{"compound": "PdAuBi4 (010) surface", "space_group": "P21/c, No. 14", "system": "d_slab = 13.6 Å", "method": "PBEsol", "average DOS within approximately ±0.2 eV of the Fermi level [states/eV per atom]": 0.458}
{"compound": "MgZn2Se3", "space_group": "Cc, No. 9", "method": "G₀W₀@r2SCAN (with r2SCAN's spin-orbit coupling added)", "calculated spin-orbit-corrected G0W0 minimum direct gap [eV]": 3.20, "calculated difference between the direct and fundamental band gaps (G0W0+SOC) [eV]": 0.00}
{"compound": "CrB-type PrGa", "experimental value": "volume = 26.45 Å³/atom (diffraction)", "method": "r2SCAN", "cell volume per atom [Å3/atom]": 27.0}
{"compound": "Ca2AgIn", "space_group": "Pmma", "method": "r2SCAN", "real part of the dielectric constant at a wavelength of 633 nm": -6.5, "absorptive part ε_2 of the complex permittivity for 633 nm light": 7.6}
{"compound": "V3Si/Si(001), with segregated Mg", "method": "r2SCAN", "specific interface energy γ_i [J/m²]": 1.11}
{"compound": "FeSb2O6", "space_group": "P42/mnm, No. 136", "method": "r2SCAN+U", "d ln M/d ln V": 0.04, "bulk modulus B [GPa]": 194}
{"compound": "CSe2", "space_group": "P42/mnm, No. 136", "system": "at 1.5 GPa", "method": "optB88-vdW", "cell volume per atom [Å3/atom]": 26.3}
{"compound": "AuIrO2", "space_group": "P63/mmc, No. 194", "method": "N12", "direction-averaged hole mass m_h (harmonic mean) [m_e]": 2.986, "polycrystalline shear modulus in the Voigt-Reuss-Hill approximation [GPa]": 48.39, "isotropic Young's modulus in the Voigt–Reuss–Hill (VRH) scheme [GPa]": 133.6, "elastic modulus C11 [GPa]": 262.0, "elastic modulus C12 [GPa]": 123.9}
{"compound": "Pd7Ge", "space_group": "Fm-3m, No. 225", "method": "r2SCAN", "remark": "metallic, and in good metals electrons carry most of the heat", "bulk/shear modulus ratio": 4.52, "longitudinal acoustic velocity [km s⁻¹]": 4.55, "sound velocity v_T (shear mode) [km s⁻¹]": 1.88, "average sound velocity [km s⁻¹]": 2.13, "Debye temperature [K]": 258, "minimum lattice thermal conductivity [W/m-K]": 0.77}
{"compound": "YCo2AlC (100) surface", "space_group": "Cmcm, No. 63", "system": "d_slab = 5.7 Å", "method": "r2SCAN+rVV10", "average DOS within approximately ±0.2 eV of the Fermi level [states/eV per atom]": 0.711}
{"compound": "TeSe3O9", "space_group": "Cc, No. 9", "system": "electrons", "method": "r2SCAN with spin–orbit coupling", "Seebeck coefficient at 300 K and a carrier concentration of 1e+18 cm⁻³ [μV K⁻¹]": -623, "Seebeck coefficient at 300 K and a carrier concentration of 1e+19 cm⁻³ [μV K⁻¹]": -425, "Seebeck coefficient at 300 K and a carrier concentration of 1e+20 cm⁻³ [μV K⁻¹]": -232, "Seebeck coefficient at 300 K and a carrier concentration of 1e+21 cm⁻³ [μV K⁻¹]": -64}
{"compound": "YMo2F11", "space_group": "Ibam, No. 72", "method": "r2SCAN+U", "electron effective mass along [010] [m_e]": 1.8, "effective electron mass in the a direction [m_e]": 2.8, "electron effective mass along the c axis [m_e]": 15}
{"compound": "MgFeGaO4", "space_group": "Imma, No. 74", "method": "a learned potential, on slabs that it relaxed and DFT didn't", "mean surface energy γ of the equilibrium morphology (slabs relaxed by ML force field, not by DFT) [J/m²]": 1.595, "relative area of the predominant {hkl} family on the equilibrium crystal shape (ECS), from MLIP-optimized slabs without DFT reoptimization [%]": 30, "Wulff shape flatness (MLIP-relaxed slabs, no DFT relaxation)": 1, "Wulff shape elongation (MLIP-relaxed slabs, no DFT relaxation)": 1, "Wulff shape sphericity (MLIP-relaxed slabs, no DFT relaxation)": 0.94}
{"compound": "Cs2Na2P2Se6", "space_group": "C2/m, No. 12", "method": "r2SCAN+rVV10", "Na quadrupolar coupling magnitude [MHz]": 3.97, "highest Na NQR frequency [MHz]": 2.23, "electric field gradient V_zz at P [×10²¹ V/m²]": -0.28, "EFG asymmetry parameter η at the P site": 0.93}
{"compound": "Ba4BiBr3", "space_group": "Cmmm, No. 65", "method": "r2SCAN+rVV10", "mean atoms-in-molecules (AIM) charge on Ba [e]": 1.22, "mean atoms-in-molecules (AIM) charge on Bi [e]": -1.89, "mean atoms-in-molecules (AIM) charge on Br [e]": -1.00}
{"compound": "Ti2Co3Sn2", "space_group": "R3m, No. 160", "method": "r2SCAN", "bulk elastic modulus [GPa]": 150}